At the MACE-MPA-0 (machine-learned potential) level, rhombohedral aluminum carbide (+0.5% (0001) biaxial strain) shows a volume of 12 Å³ per atom. When unstrained Al4C3 (R-3m) is measured, the volume is 11.42 Å³/atom (diffraction).